Simulation summary

## chalcopyrite Ga0.5Al0.5P
r2SCAN results
strongest Raman line: 352 cm-1
strongest Raman line percent of area: 26
strongest Raman line efficiency: 170 ×10⁻⁹ per cm per sr
total Raman efficiency: 650 ×10⁻⁹ per cm per sr
mean electronic permittivity: 8.29

## MoO3 [Pna2_1]
r2SCAN results
strongest Raman line: 859 cm-1
strongest Raman line percent of area: 51
strongest Raman line efficiency: 5200 ×10⁻⁹ per cm per sr
total Raman efficiency: 10000 ×10⁻⁹ per cm per sr
mean electronic permittivity: 5.30
observed: MoO3 (Pnma): electronic permittivity = 5.31

## Mg2VN3 [Cmc2_1]
r2SCAN results
strongest Raman line: 871 cm-1
strongest Raman line percent of area: 43
strongest Raman line efficiency: 630 ×10⁻⁹ per cm per sr
total Raman efficiency: 1400 ×10⁻⁹ per cm per sr
mean electronic permittivity: 5.69

## sulvanite-type Cu3NbS4
r2SCAN results
strongest Raman line: 411 cm-1
strongest Raman line percent of area: 50
strongest Raman line efficiency: 1900 ×10⁻⁹ per cm per sr
total Raman efficiency: 3800 ×10⁻⁹ per cm per sr
mean electronic permittivity: 6.12

## defect chalcopyrite CdIn2Te4
r2SCAN+rVV10 and r2SCAN results
strongest Raman line: 98 cm-1
strongest Raman line percent of area: 61
strongest Raman line efficiency: 15000 ×10⁻⁹ per cm per sr
total Raman efficiency: 25000 ×10⁻⁹ per cm per sr
mean electronic permittivity: 8.45

## Ca(AsF6)2 [I-42d]
r2SCAN results
strongest Raman line: 658 cm-1
strongest Raman line percent of area: 46
strongest Raman line efficiency: 38 ×10⁻⁹ per cm per sr
total Raman efficiency: 82 ×10⁻⁹ per cm per sr
mean electronic permittivity: 1.82

## GeB3 [Imma]
r2SCAN results
strongest Raman line: 118 cm-1
strongest Raman line percent of area: 33
strongest Raman line efficiency: 3900 ×10⁻⁹ per cm per sr
total Raman efficiency: 12000 ×10⁻⁹ per cm per sr
mean electronic permittivity: 10.39

## Bi2TeO6 [P2_1/c]
r2SCAN results
strongest Raman line: 284 cm-1
strongest Raman line percent of area: 25
strongest Raman line efficiency: 460 ×10⁻⁹ per cm per sr
total Raman efficiency: 1800 ×10⁻⁹ per cm per sr
mean electronic permittivity: 4.17

## CaGa2As2O7 [R32]
r2SCAN results
strongest Raman line: 629 cm-1
strongest Raman line percent of area: 26
strongest Raman line efficiency: 78 ×10⁻⁹ per cm per sr
total Raman efficiency: 300 ×10⁻⁹ per cm per sr
mean electronic permittivity: 3.18

## Y2CrO6 [I-42m]
r2SCAN results
strongest Raman line: 961 cm-1
strongest Raman line percent of area: 46
strongest Raman line efficiency: 720 ×10⁻⁹ per cm per sr
total Raman efficiency: 1600 ×10⁻⁹ per cm per sr
mean electronic permittivity: 4.05

## K5Pr4Si4O16F [I-4]
r2SCAN results
strongest Raman line: 843 cm-1
strongest Raman line percent of area: 16
strongest Raman line efficiency: 25 ×10⁻⁹ per cm per sr
total Raman efficiency: 160 ×10⁻⁹ per cm per sr
mean electronic permittivity: 3.08

## YAlO3 [Pmc21]
r2SCAN results
strongest Raman line: 143 cm-1
strongest Raman line percent of area: 20
strongest Raman line efficiency: 16 ×10⁻⁹ per cm per sr
total Raman efficiency: 81 ×10⁻⁹ per cm per sr
mean electronic permittivity: 3.70
observed: YAlO3 (orthorhombic distorted perovskite (Pbnm), Pnma): electronic permittivity = 3.7 (single crystal, along c, 300 K, spectroscopic ellipsometry)

## Cd2ZnSe3 [Imm2]
r2SCAN+rVV10 and r2SCAN results
strongest Raman line: 54 cm-1
strongest Raman line percent of area: 37
strongest Raman line efficiency: 190 ×10⁻⁹ per cm per sr
total Raman efficiency: 500 ×10⁻⁹ per cm per sr
mean electronic permittivity: 6.52

## BaHgS2 [Pmc21]
r2SCAN+rVV10 and r2SCAN results
strongest Raman line: 310 cm-1
strongest Raman line percent of area: 32
strongest Raman line efficiency: 2700 ×10⁻⁹ per cm per sr
total Raman efficiency: 8400 ×10⁻⁹ per cm per sr
mean electronic permittivity: 6.12

## Dy2O2Te [I4/mmm]
r2SCAN results
strongest Raman line: 527 cm-1
mean electronic permittivity: 6.35

## Sr2LaF7 [P3m1]
r2SCAN results
strongest Raman line: 398 cm-1
strongest Raman line percent of area: 16
strongest Raman line efficiency: 6.3 ×10⁻⁹ per cm per sr
total Raman efficiency: 40 ×10⁻⁹ per cm per sr
mean electronic permittivity: 2.42

## K2HgSnSe4 [I-42m]
r2SCAN+rVV10 and r2SCAN results
strongest Raman line: 190 cm-1
strongest Raman line percent of area: 54
strongest Raman line efficiency: 5700 ×10⁻⁹ per cm per sr
total Raman efficiency: 10000 ×10⁻⁹ per cm per sr
mean electronic permittivity: 5.95

## SrAl12O19 [P63mc]
r2SCAN results
strongest Raman line: 870 cm-1
strongest Raman line percent of area: 16
strongest Raman line efficiency: 5.4 ×10⁻⁹ per cm per sr
total Raman efficiency: 33 ×10⁻⁹ per cm per sr
mean electronic permittivity: 3.08

## SrSnSi3O9 [P-6c2]
r2SCAN results
strongest Raman line: 533 cm-1
strongest Raman line percent of area: 27
strongest Raman line efficiency: 27 ×10⁻⁹ per cm per sr
total Raman efficiency: 100 ×10⁻⁹ per cm per sr
mean electronic permittivity: 2.71

## Sr2Sc2(B2O5)(BO3)2 [P-1]
r2SCAN results
strongest Raman line: 330 cm-1
strongest Raman line percent of area: 16
strongest Raman line efficiency: 27 ×10⁻⁹ per cm per sr
total Raman efficiency: 170 ×10⁻⁹ per cm per sr
mean electronic permittivity: 3.17

## ZnSeO3 [Pnma]
r2SCAN results
strongest Raman line: 750 cm-1
strongest Raman line percent of area: 54
strongest Raman line efficiency: 700 ×10⁻⁹ per cm per sr
total Raman efficiency: 1300 ×10⁻⁹ per cm per sr
mean electronic permittivity: 4.17

## BaBi(SeO3)2Cl [Cmc2_1]
r2SCAN results
strongest Raman line: 822 cm-1
strongest Raman line percent of area: 16
strongest Raman line efficiency: 180 ×10⁻⁹ per cm per sr
total Raman efficiency: 1100 ×10⁻⁹ per cm per sr
mean electronic permittivity: 3.99

## AgGaSnSe4 [I-4]
r2SCAN+rVV10 and r2SCAN results
strongest Raman line: 172 cm-1
strongest Raman line percent of area: 39
strongest Raman line efficiency: 8700 ×10⁻⁹ per cm per sr
total Raman efficiency: 23000 ×10⁻⁹ per cm per sr
mean electronic permittivity: 7.66

## Ba3Sb2P [P-62m]
r2SCAN+rVV10 and r2SCAN results
strongest Raman line: 159 cm-1
strongest Raman line percent of area: 90
strongest Raman line efficiency: 62000 ×10⁻⁹ per cm per sr
total Raman efficiency: 69000 ×10⁻⁹ per cm per sr
mean electronic permittivity: 8.29

## Lu3ScO6 [R-3]
r2SCAN results
strongest Raman line: 357 cm-1
strongest Raman line percent of area: 18
strongest Raman line efficiency: 45 ×10⁻⁹ per cm per sr
total Raman efficiency: 250 ×10⁻⁹ per cm per sr
mean electronic permittivity: 3.94

## MgCd2O3 [Cmc2_1]
r2SCAN results
strongest Raman line: 72 cm-1
strongest Raman line percent of area: 14
strongest Raman line efficiency: 22 ×10⁻⁹ per cm per sr
total Raman efficiency: 160 ×10⁻⁹ per cm per sr
mean electronic permittivity: 4.28

## Ca4Al6O12(SO4) [I-4]
r2SCAN results
strongest Raman line: 1005 cm-1
strongest Raman line percent of area: 30
strongest Raman line efficiency: 19 ×10⁻⁹ per cm per sr
total Raman efficiency: 62 ×10⁻⁹ per cm per sr
mean electronic permittivity: 2.47

## SrMg3SnN4 [Cm]
r2SCAN results
strongest Raman line: 714 cm-1
strongest Raman line percent of area: 15
strongest Raman line efficiency: 400 ×10⁻⁹ per cm per sr
total Raman efficiency: 2700 ×10⁻⁹ per cm per sr
mean electronic permittivity: 5.68

## Mg7SiN6 [Ibam]
r2SCAN results
strongest Raman line: 380 cm-1
strongest Raman line percent of area: 25
strongest Raman line efficiency: 170 ×10⁻⁹ per cm per sr
total Raman efficiency: 700 ×10⁻⁹ per cm per sr
mean electronic permittivity: 4.84

## YInS3 [Ama2]
r2SCAN+rVV10 and r2SCAN results
strongest Raman line: 289 cm-1
strongest Raman line percent of area: 31
strongest Raman line efficiency: 1100 ×10⁻⁹ per cm per sr
total Raman efficiency: 3500 ×10⁻⁹ per cm per sr
mean electronic permittivity: 5.07